crystal	space group	system	method	calculated band gap [eV]	experiment
Ba2SH2	I4/mmm	-	DD-RSH-CAM	3.9	-
Sn2SeS3	R-3m	-	SCAN+rVV10	1.1	-
potassium titanium tin oxide (K2TiSnO4)	Pmmn	-	HSE06	3.6	-
SrLaCrTcO6	P21	-	r2SCAN+U	1.5	-
stibnite-type Bi2S3	-	biaxially strained by +1.5% in the (100) plane, cell otherwise fixed	GW (G₀W₀@r2SCAN)	1.9	unstrained Bi2S3 (orthorhombic, Pnma): band gap = 1.3 eV
WVS3Se	P3m1	-	HSEsol	0.0	-
CuAl2(SeO3)4	P21/c	-	HSE06	4.0	-
NaHfCl14	P1	-	HSE06	1.3	-
Cm(SO4)Cl	P21/c	-	r²SCAN	4.2	-
Ga3P2As	I-4m2	-	HSE06	2.2	-
In3AlN3As	P3m1	-	rMS-RPBEl	0.0	-
La3Al2 intermetallic	Immm	-	rev-vdW-DF2	0.0	-